Simulation summary

compound & symmetry & case & method & remark & result & lab value \\
\hline
Ni9GeSb2 & P4/mmm & -1% uniaxial strain along [001] & PET-OMat-S (machine-learned potential) & - & strain-induced change in total energy 0.551 meV/atom; longitudinal stress in uniaxial tension (+) or compression (−) -1.456 GPa & - \\
TiV$_2$Mo & Fm$\bar{3}$m & (1 1 0) slab, 8.6 Å film & HSEsol & - & work function 4.67 eV & - \\
CaIr$_3$Si$_7$ & R$\bar{3}$c & - & r2SCAN & - & ⟨V$_{Bader}$⟩(Ca) 11.6 Å³; ⟨V$_{Bader}$⟩(Ir) 22.2 Å³; ⟨V$_{Bader}$⟩(Si) 12.6 Å³ & - \\
LiCa$_3$OsO$_6$ & R$\bar{3}$c & - & SCAN & in its own antiferromagnetic order & net spin moment 0.00 μB per atom & - \\
Mg$_6$Rh$_5$Pt & Immm & - & r2SCAN & - & bulk modulus 130 GPa & - \\
Pt$_8$Ga$_2$As & P4/mmm & - & r2SCAN & - & σ$_{abs}$/V for a small spherical nanoparticle in water at λ = 400–700 nm 9.7 μm²/μm³; σ$_{abs}$/V for a small spherical nanoparticle in water at λ = 700–1350 nm 1.8 μm²/μm³ & - \\
Y$_3$IrAl$_3$Ge$_2$ & P$\bar{6}$2m & - & r2SCAN & metallic, and in good metals electrons carry most of the heat & bulk/shear modulus ratio 1.38; longitudinal wave speed c$_L$ 5.61 km s⁻¹; transverse speed of sound 3.41 km s⁻¹; average elastic wave velocity v$_m$ 3.76 km s⁻¹; Debye temperature 415 K; κ$_{min}$ 0.95 W m⁻¹ K⁻¹ & - \\
Se & C2221 & -3% uniaxial strain along [010], other dimensions held & rev-vdW-DF2 & - & electron effective mass 0.82 mₑ & - \\
CaSnO$_3$/KNbO$_3$ heterojunction grown on CaSnO$_3$(001) & - & - & a dielectric-dependent hybrid with spin–orbit coupling & this method failed a lab check: barrier for electrons & conduction band offset of KNbO$_3$ with respect to CaSnO$_3$ -1.278 eV & - \\
CaCu$_3$Ga$_2$ & P6/mmm & - & r2SCAN, for the best-conducting or the mean polarisation & - & ħω_p of the lowest plasmon (most conductive polarisation or polarisation average) 13.54 eV & - \\
CuZn$_2$Ga & Pmm2 & - & optB88-vdW & - & heat of formation 0.02 eV per atom & - \\
alpha-PbO2-type GeO$_2$ & Pbcn & +5.4% shear strain between [001] and [010] & HSE06 & without LO-TO splitting & highest optical phonon frequency at Γ 841 cm-1 & unstrained GeO2 (rutile, P42/mnm): highest zone-centre phonon = 870 cm⁻¹ (single crystal, B2g, Raman) \\
Si & C2/m & at 600 K & r2SCAN & - & frequency at which the normalised accumulated lattice thermal conductivity reaches 50% 90 cm-1; frequency at which the normalised accumulated lattice thermal conductivity reaches 90% 207 cm-1 & - \\
Cu$_2$Zn$_3$ & Imma & - & r2SCAN & - & 3d-projected electron count per Cu site in the occupied bands 9.8; DOS-weighted average of E − E$_F$ over occupied Cu 3d states -3.46 eV; 3d-projected electron count per Zn site in the occupied bands 10; DOS-weighted average of E − E$_F$ over occupied Zn 3d states -7.61 eV & - \\
CuBe$_2$GaSe$_4$ & I$\bar{4}$2m & - & r2SCAN & - & valence-band separation E$_{v1}$ − E$_{v2}$ 0.00 eV & - \\
Y$_3$AlGeO$_8$ & Cm & - & r2SCAN & - & ρ 4.858 g/cm^3; average nearest-neighbor distance 1.982 Å; unit-cell parameter a 12.82 Å; b-axis length 3.192 Å; c lattice constant 10.12 Å; interaxial angle β in the conventional cell 125.3 degrees & - \\
Cr$_2$AgAu$_9$ & P4/mmm & - & r2SCAN with spin–orbit coupling & - & m$_L$(Cr) with spins along the c direction -0.040 Bohr magnetons; m$_L$(Ag) with spins along the c direction 0.002 Bohr magnetons; silver orbital moment m$_{orb}$ for S ∥ a 0.004 Bohr magnetons & - \\
ScSI & Pmmn & temperature: 600, carriers: electrons, doping: 19 & r2SCAN's bands with HSE06's correction to the gap (with spin-orbit coupling) & - & calculated band gap including spin-orbit coupling 2.49 eV & - \\
YSi2 & P6/mmm & Ge substituting for Si, 1 in 16 & PBEsol & - & substitution energy 0.18 eV & - \\
Sr6CoRuSi & Cmcm & - & r2SCAN & - & net spin moment 0.00 μB per atom & - \\
Gd$_4$Ru$_6$O$_{19}$ & I23 & - & r2SCAN & - & net spin moment 1.24 μB per atom & - \\
CaMn$_2$As$_2$ & P$\bar{3}$m1 & - & r2SCAN & - & bulk/shear modulus ratio 1.48; longitudinal wave speed c$_L$ 4.91 km s⁻¹; transverse speed of sound 2.93 km s⁻¹; average elastic wave velocity v$_m$ 3.24 km s⁻¹; Debye temperature 347 K; κ$_{min}$ 0.77 W m⁻¹ K⁻¹ & Debye temperature = 297 K (trigonal CaAl2Si2-type, single crystal, calorimetric, heat capacity) \\
C$_{16}$H$_{14}$F$_2$O$_3$S & P1 & - & HSE06 & - & calculated energy band gap 3.97 eV & - \\
LaSc$_2$NC$_2$ & P$\bar{3}$m1 & - & PBEsol & - & heat of formation -0.44 eV per atom & - \\
Ba$_4$WN$_4$Cl$_2$ & P2$_1$/m & - & r2SCAN+rVV10 & - & bulk modulus 34 GPa & - \\
Ba$_2$LaAg$_5$Se$_6$ & C2/m & - & HSE06 with spin–orbit coupling & - & intrinsic Seebeck coefficient at 900 K -414 μV/K & - \\
Sc$_3$Mo$_2$Pb$_2$B$_8$ & P$\bar{6}$m2 & - & r2SCAN & - & net spin moment 0.00 μB per atom & - \\
C$_{16}$H$_{12}$Cu$_2$HgI$_4$N$_2$S & C2/c & - & r2SCAN+rVV10 & - & ⟨V$_{Bader}$⟩(N) 20.1 Å³; ⟨V$_{Bader}$⟩(H) 6.4 Å³; ⟨V$_{Bader}$⟩(Cu) 14.5 Å³; ⟨V$_{Bader}$⟩(Hg) 26.7 Å³; ⟨V$_{Bader}$⟩(C) 10.2 Å³; ⟨V$_{Bader}$⟩(S) 17.6 Å³ & - \\
Ca$_2$Ni$_3$As & R$\bar{3}$m & - & PBEsol & - & mean atomic volume 15.5 Å³ per atom & - \\
La2FeZnO6 & R-3 & Ti substituting for La, 1 in 8 & r2SCAN & doubtful: the cells may differ in a second way, such as a distortion that only some of them made, so their differences needn't come from the stated change & density of states N(E) averaged over approximately E$_F$ ± 0.4 eV 0.097 states/eV per atom; spin polarisation near the Fermi level 67.19 % & - \\
TiNb$_4$C$_4$ & I4/m & neutral Nb$_{Ti}$ center, 36-atom cell & r2SCAN & - & avg. 1NN radial relaxation around the defect (+ outward, − inward) 0.035 Å; largest displacement of a host atom 0.036 Å & - \\
HfTaFeCo & F$\bar{4}$3m & - & r2SCAN & - & σ$_{abs}$/V for a small spherical nanoparticle in water at λ = 400–700 nm 11 μm²/μm³; σ$_{abs}$/V for a small spherical nanoparticle in water at λ = 700–1350 nm 6.1 μm²/μm³ & - \\